Values from experiment

composition	band gap (measured) [eV]
NiO (R-3m, powder, diffuse reflectance)	3.9
Nb2SnO6 (C2/c)	2.3